Simulation summary

Task: estimate the r2SCAN+U ΔSCF, scaled to measurement result for SrGa4Se7 (Pmn21, no. 31).
Answer: predicted lowest Ce³⁺ 4f → 5d excitation energy 2.91 eV

Q: What does PBEsol ΔSCF, scaled to measurement give for LiGdCl4 (I41/a)?
A: The predicted lowest Ce³⁺ 4f → 5d excitation energy is 3.66 eV.

Task: estimate the r2SCAN+U ΔSCF, scaled to measurement result for Y7H2O7F5 (C2/m, no. 12).
Answer: predicted lowest Ce³⁺ 4f → 5d excitation energy 2.51 eV

Q: What does r2SCAN+U ΔSCF, scaled to measurement give for NaBa4Y3H6O6 (P21/c)?
A: The predicted lowest Ce³⁺ 4f → 5d excitation energy is 1.49 eV.

Task: estimate the PBEsol ΔSCF, scaled to measurement result for monticellite (CaMgSiO4).
Answer: predicted lowest Ce³⁺ 4f → 5d excitation energy 3.43 eV

Q: What does r2SCAN+U ΔSCF, scaled to measurement give for BaSrOI2 (C2/m, no. 12)?
A: The predicted lowest Ce³⁺ 4f → 5d excitation energy is 2.90 eV.